Computed values

C6H4IN3 in Cmce; r2SCAN+rVV10; formation energy 0.18 eV atom⁻¹
Rb2TiAt6 in No. 225; r2SCAN+rVV10; formation energy -1.02 eV atom⁻¹
ZrNbCSn in No. 164; SG4; formation energy -0.75 eV atom⁻¹
Eu4AsS3 in No. 139; r2SCAN+rVV10; formation energy -2.25 eV atom⁻¹
TaPt9Al2 in P4/mmm; DFT (r2SCAN); formation energy -0.76 eV atom⁻¹
Ba2SrPd in No. 71; DFT-PBEsol; formation energy -0.33 eV atom⁻¹
NaCl-type GdTe; r2SCAN+rVV10; formation energy -1.58 eV atom⁻¹
NdNiSi3 in No. 65; DFT (r2SCAN); formation energy -0.67 eV atom⁻¹
ScZrAu in No. 63; DFT (r2SCAN); formation energy -0.50 eV atom⁻¹
MoRh5Pt6 in Immm; DFT (r2SCAN); formation energy -0.13 eV atom⁻¹
WNi3MgZn in No. 139; DFT (r2SCAN); formation energy -0.09 eV atom⁻¹
SrMnAs in No. 129; DFT (LDA) (remark: not the ground state; doubtful: it includes the strain energy of another functional's geometry); formation energy -0.51 eV atom⁻¹
CsNbBr6 in No. 166; DFT-PBEsol; formation energy -1.28 eV atom⁻¹
LaAuAs in No. 156; DFT (LDA); formation energy -1.01 eV atom⁻¹
WMoO6 in No. 1; r2SCAN+U; formation energy -2.05 eV atom⁻¹
Ti6Rh5Pt in No. 71; DFT (r2SCAN); formation energy -0.82 eV atom⁻¹
B2 HfCo in No. 221; r2SCAN, corrected for spin-orbit coupling; formation energy -0.42 eV atom⁻¹ [experimental value: formation enthalpy = -95 kJ/mol (experimental value quoted from Guo and Kleppa)]
DyPd2Si2 in No. 139; DFT (r2SCAN); formation energy -0.98 eV atom⁻¹
Y2Au5F21 in No. 13; DFT (r2SCAN); formation energy -2.12 eV atom⁻¹
chalcopyrite CuTlSe2; r2SCAN+SOC; formation energy -0.30 eV atom⁻¹ [experimental value: formation enthalpy = -98 kJ/mol (at 298 K, by electromotive force measurements)]
Hf2MnRh in No. 123; DFT (r2SCAN); formation energy -0.49 eV atom⁻¹
TaMo2B3O12 in I41/amd; r2SCAN+U; formation energy -2.48 eV atom⁻¹
Fe6GaGe in No. 187; revTPSS (remark: doubtful: it includes the strain energy of another functional's geometry); formation energy -0.16 eV atom⁻¹
Ga3TiO6 in Cm; r2SCAN+U; formation energy -2.35 eV atom⁻¹